First-principles data

We ran r²SCAN on Ta₄W₃Ir (Pmmm) and found that its energy above the convex hull is 49 meV per atom, its cohesive energy (E_coh) is 8.13 eV/atom, its electronic density of states at the Fermi level N(EF) is 0.50 per eV per atom, its Sommerfeld parameter γ from the bare DOS at EF is 9.44 mJ/(mol K²), its density is 18.33 g/cc and its formation energy with SOC is -0.275 eV/atom. We ran r²SCAN on MgAg₄Au₄ (I4/mmm) and found that its energy above the convex hull is 50 meV per atom, its cohesive energy (E_coh) is 3.15 eV/atom, its electronic density of states at the Fermi level N(EF) is 0.28 per eV per atom, its Sommerfeld parameter γ from the bare DOS at EF is 6.03 mJ/(mol K²), its density is 13.22 g/cc and its formation energy with SOC is -0.157 eV/atom. We ran PBEsol+DMFT on a (0001) film of Ti4Al3 (about 11 Å thick) and found that its linear specific heat coefficient γ is 22.015 mJ/(mol K²). When RhNiAl₂ (Fm-3m) is calculated with GGA-PBEsol, the lowest optical phonon frequency at Γ (imaginary shown as negative) is 168.8 1/cm, the mean linear thermal expansivity at 300 K is 10.53 ppm/K, the mode-averaged Grüneisen parameter at T = 300 K is 1.989, the Cp(300 K) is 92.76 J/(mol K) and the 298.15 K entropy is 108.40 J/(mol K). When Al2TiCl8 (C2/c) is calculated with r2SCAN+U+rVV10, the vibrational entropy at 50 K is 54 J/(mol K), the vibrational entropy at 100 K is 136 J/(mol K), the vibrational entropy at 200 K is 267 J/(mol K), the vibrational entropy at 298 K is 361 J/(mol K), the vibrational entropy at 600 K is 540 J/(mol K) and the vibrational entropy at 1000 K is 678 J/(mol K). We ran PBEsol+DMFT on InZrPd2 (P4/mmm) and found that its linear specific heat coefficient γ is 5.908 mJ/(mol K²). We ran PET-OMat, harmonic, on a structure that the potential relaxed and DFT didn't on CuCo₂Se₃ (C2/m) and found that its MLIP ratio of the top to the bottom of the first phonon gap (1 if gapless) is 1, its zero-point energy from a machine-learned potential is 28.8 meV per atom and its vibrational entropy at 298 K from a machine-learning potential is 208.8 J/(mol K). When WMoO₅ (Pmma) is calculated with PBEsol+DMFT, the linear specific heat coefficient γ is 11.214 mJ/(mol K²). When Ba₂GaTaO₆ (Fm-3m) is calculated with r²SCAN, the heat capacity at 50 K and constant volume is 35 J/(mol K), the heat capacity at 100 K and constant volume is 94 J/(mol K), the heat capacity at 200 K and constant volume is 168 J/(mol K), the heat capacity at 298 K and constant volume is 203 J/(mol K), the heat capacity at 600 K and constant volume is 235 J/(mol K) and the heat capacity at 1000 K and constant volume is 244 J/(mol K). We ran PBEsol+DMFT on ZrCo₂P₂ (P-3m1) and found that its linear specific heat coefficient γ is 14.205 mJ/(mol K²). When V₂O (P-3m1) is calculated with PBEsol+DMFT, the linear specific heat coefficient γ is 6.777 mJ/(mol K²). We ran r2SCAN+rVV10 on amorphous Si37Se63 (remark: a learned potential made the glass) and found that its phonon entropy at 300 K is 4.04 k_B per atom and its energy of zero-point motion is 40.7 meV per atom. When NbNi2Si2 (Fmmm) is calculated with PBEsol+DMFT, the linear specific heat coefficient γ is 5.860 mJ/(mol K²). When Y₄AgTe₂Se (P2/m) is calculated with r2SCAN+rVV10, the energy above the convex hull is 47 meV per atom, the cohesive energy (E_coh) is 4.88 eV/atom, the electronic density of states at the Fermi level N(EF) is 0.58 per eV per atom, the Sommerfeld parameter γ from the bare DOS at EF is 10.96 mJ/(mol K²), the density is 6.13 g/cc and the formation energy with SOC is -1.348 eV/atom. We ran r²SCAN on Y8As4P3S (R-3m) and found that its energy above the convex hull is 4 meV per atom, its cohesive energy (E_coh) is 5.52 eV/atom, its electronic density of states at the Fermi level N(EF) is 0.14 per eV per atom, its Sommerfeld parameter γ from the bare DOS at EF is 5.1 mJ/(mol K²) and its density is 5.00 g/cc. We ran r2SCAN+U on Ba₃CoSn₂O₉ (P-3m1) and found that its vibrational entropy at 50 K is 26 J/(mol K), its vibrational entropy at 100 K is 99 J/(mol K), its vibrational entropy at 200 K is 248 J/(mol K), its vibrational entropy at 298 K is 363 J/(mol K), its vibrational entropy at 600 K is 600 J/(mol K) and its vibrational entropy at 1000 K is 786 J/(mol K). When cassiterite (SnO₂) is calculated with GGA-PBEsol, the lowest optical phonon frequency at Γ (imaginary shown as negative) is 102.9 1/cm, the mean linear thermal expansivity at 300 K is 3.451 ppm/K, the CTE perpendicular to c at 300 K is 3.162 ppm/K, the αc at 300 K is 4.029 ppm/K, the mode-averaged Grüneisen parameter at T = 300 K is 0.754 and the Cp(300 K) is 56.61 J/(mol K). Experiment gives it a linear thermal expansion coefficient of 3.76 10⁻⁶/K (293 to 973 K, mean), a linear thermal expansion coefficient of 4 10⁻⁶/K (in the basal plane, 295 K), a linear thermal expansion coefficient of 3.7 10⁻⁶/K (along c, 295 K), a Grüneisen parameter of 0.88 and a heat capacity of 52.59 J/(mol K) (298.15 K, evaluated compilation). When Ca₃GaAs₃ (Pnma) is calculated with r²SCAN, the heat capacity at 50 K and constant volume is 51.8 J/(mol K), the heat capacity at 100 K and constant volume is 116.2 J/(mol K), the heat capacity at 200 K and constant volume is 156.1 J/(mol K), the heat capacity at 298 K and constant volume is 165.9 J/(mol K), the heat capacity at 600 K and constant volume is 172.2 J/(mol K) and the heat capacity at 1000 K and constant volume is 173.6 J/(mol K). We ran PBEsol+DMFT on NiLi₇ (Fm-3m) and found that its linear specific heat coefficient γ is 9.800 mJ/(mol K²). We ran r2SCAN+U on Mn₃SiS₂F₆ (C2) and found that its heat capacity at 50 K and constant volume is 54 J/(mol K), its heat capacity at 100 K and constant volume is 121 J/(mol K), its heat capacity at 200 K and constant volume is 204 J/(mol K), its heat capacity at 298 K and constant volume is 244 J/(mol K), its heat capacity at 600 K and constant volume is 282 J/(mol K) and its heat capacity at 1000 K and constant volume is 293 J/(mol K). We ran r²SCAN on D023-ZrGa₃ and found that its energy above the convex hull is 0.0 meV per atom, its cohesive energy (E_coh) is 4.07 eV/atom, its electronic density of states at the Fermi level N(EF) is 0.21 per eV per atom, its Sommerfeld parameter γ from the bare DOS at EF is 2.00 mJ/(mol K²) and its density is 7.32 g/cc. As measured, ZrGa3 (tetragonal, I4/mmm) has a Sommerfeld coefficient of 2.5 mJ/(mol K²). We ran r²SCAN on TaMoPt₂ (P4/mmm) and found that its energy above the convex hull is 72 meV per atom, its cohesive energy (E_coh) is 6.78 eV/atom, its electronic density of states at the Fermi level N(EF) is 0.88 per eV per atom, its Sommerfeld parameter γ from the bare DOS at EF is 8.24 mJ/(mol K²), its density is 17.73 g/cc and its formation energy with SOC is -0.539 eV/atom. We ran r2SCAN+rVV10 on glassy 81.9SiO₂·6.4B₂O₃·11.7ZrO₂ (remark: a learned potential made the glass) and found that its phonon entropy at 300 K is 1.78 k_B per atom and its energy of zero-point motion is 103 meV per atom. We ran PBEsol+DMFT on D022 VPd₃ (I4/mmm) and found that its linear specific heat coefficient γ is 15.712 mJ/(mol K²). We ran r²SCAN on Y₂Cu₂Ga (Immm) and found that its energy above the convex hull is 38 meV per atom, its cohesive energy (E_coh) is 4.19 eV/atom, its electronic density of states at the Fermi level N(EF) is 0.61 per eV per atom, its Sommerfeld parameter γ from the bare DOS at EF is 7.15 mJ/(mol K²) and its density is 6.36 g/cc. We ran PBEsol+DMFT on a 2D form of TaV₃Te₈ (R-3m) (1L) and found that its linear specific heat coefficient γ is 100.02 mJ/(mol K²). We ran r2SCAN+rVV10, quasi-harmonic to first order, at constant pressure, with the electrons' part, if any on VTe₄ (P4/mcc) and found that its r2SCAN isobaric heat capacity at 300 K is 122.0 J/(mol K). When CrFeRu2 (P4/mmm) is calculated with r²SCAN, the energy above the convex hull is 99 meV per atom, the cohesive energy (E_coh) is 5.09 eV/atom, the electronic density of states at the Fermi level N(EF) is 0.92 per eV per atom, the Sommerfeld parameter γ from the bare DOS at EF is 8.68 mJ/(mol K²) and the density is 9.88 g/cc. We ran PBEsol+DMFT on Hf₂Pt₂Co₂ZnGa (P-4m2) (under an applied pressure of 4.5 GPa) and found that its linear specific heat coefficient γ is 44.984 mJ/(mol K²). We ran r²SCAN on Mo₄Fe₂C (Fd-3m) and found that its energy above the convex hull is 83 meV per atom, its cohesive energy (E_coh) is 5.61 eV/atom, its electronic density of states at the Fermi level N(EF) is 0.66 per eV per atom, its Sommerfeld parameter γ from the bare DOS at EF is 10.92 mJ/(mol K²) and its density is 9.24 g/cc. We ran r²SCAN on Cu₂Au₄Al₃ (C2/c) and found that its energy above the convex hull is 50 meV per atom, its cohesive energy (E_coh) is 3.85 eV/atom, its electronic density of states at the Fermi level N(EF) is 0.27 per eV per atom, its Sommerfeld parameter γ from the bare DOS at EF is 5.67 mJ/(mol K²), its density is 11.78 g/cc and its formation energy with SOC is -0.281 eV/atom. We ran r²SCAN on Nb2C (Pnma) and found that its heat capacity at 50 K and constant volume is 7.2 J/(mol K), its heat capacity at 100 K and constant volume is 26.4 J/(mol K), its heat capacity at 200 K and constant volume is 48.0 J/(mol K), its heat capacity at 298 K and constant volume is 58.5 J/(mol K), its heat capacity at 600 K and constant volume is 69.9 J/(mol K) and its heat capacity at 1000 K and constant volume is 72.9 J/(mol K). Measurements on NbC0.5 (alloy, β-Nb2C) find a heat capacity of 7.59 cal/(mol K) (298.15 K).